r2SCAN predicts that Li2O in Fm-3m (+0.8% biaxial strain in the (110) plane) has a calculated density of 2.049 g/cm^3, a nearest-neighbor distance averaged over all atoms of 1.981 angstrom, a shortest Li–neighbor distance in the first coordination shell of 1.981 angstrom, a maximum first-shell Li–neighbour separation r_max of 1.996 angstrom and a strain perpendicular to the (110) plane of -0.331 %. In the lab, unstrained Li2O (CaF2 type, Fm-3m) shows a density of 2.013 g/cm³.
r2SCAN gives Li2B4O7 in I4_1cd, tetragonal a V/N of 9.0 Å^3/atom. Experimentally, Li2B4O7 (I41cd) has a volume of 8.89 Å³/atom (diffraction).